Calculated properties

hybrid DFT (HSE06) predicts that Co2O8OsPa (Cmmm) has a theoretical smallest direct gap of 1.35 eV.
r2SCAN+SOC gives MnPd15Au4 (P4/mmm) a μ₀H_K of 1.1 T, a κ (magnetic hardness) of 1.36, a theoretical limit of the magnetic energy product (BH)_max of 16 kJ/m³ and a spin contribution to the magnetization of 0.29 T.
DFT (r2SCAN) gives La4GaCBi (Cmcm) an average Bader charge of La of 1.40 e, an average Bader charge of Ga of -1.92 e, an average Bader charge of C of -1.95 e and an average Bader charge of Bi of -1.75 e.
r2SCAN+U predicts that Mn2O5V (Pnma) has a formation energy per atom of -2.20 eV per atom.
r2SCAN+rVV10 predicts that Ge2TeSe (Pm) (at 300 K) has a median mean free path of heat-carrying phonons of 9.1 nm, a median group speed of heat-conducting phonon modes of 1.6 km s⁻¹ and a median phonon lifetime (heat-carrying modes) of 5.5 ps.
r2SCAN+rVV10 predicts that amorphous Ge50Si14Te15Se21 (remark: a learned potential made the glass; this method failed its lab check; its conductivities tend to be low) has a k_AF (T = 100 K) of 0.180 W/m-K, a k_AF (T = 150 K) of 0.195 W/m-K, a k_AF (T = 200 K) of 0.201 W/m-K, a k_AF (T = 250 K) of 0.204 W/m-K, a k_AF (T = 400 K) of 0.208 W/m-K and a k_AF (T = 500 K) of 0.209 W/m-K.
DFT (r2SCAN) gives MgGa2SiP4 (I-42m) a density of 3.19 g/cm³, a ΔE vs. competing phases of 17 meV per atom and an atomisation energy per atom of 3.71 eV per atom.
Stillinger-Weber (force field) gives Cd3Se2Te3Zn2 (R3m) a volume per atom of 29.1 Å^3/atom.
r2SCAN+U gives Co7Na4O14 (P-6) a theoretical smallest direct gap of 1.33 eV.
r2SCAN+rVV10 predicts that AuGa4S7 (Pmn21) has a m_h* along a of 0.63 m_e, a b-axis hole effective mass of 8.7 m_e and a hole effective mass along the c axis of 12 m_e.
Experimentally, BP (F-43m) has a smallest direct gap of 4.25 eV (film, photo- and electroreflectance). vdW-DF3-opt2 gives wurtzite boron phosphide (P63mc) (uniaxial strain ε = -1.6% along [0001]) a theoretical minimum vertical band gap of 2.683 eV.
r2SCAN+U gives Ba10NbNiO30Ti8 (I4/mmm) a per-atom electron population of the occupied Ba(5p) states of 5.9, a band center ε_5p − E_F of occupied Ba states of -10.09 eV, a per-atom electron population of the occupied Ni(3d) states of 8.1, a band center ε_3d − E_F of occupied Ni states of -3.25 eV, a per-atom electron population of the occupied Ti(3d) states of 2.0 and a band center ε_3d − E_F of occupied Ti states of -2.89 eV.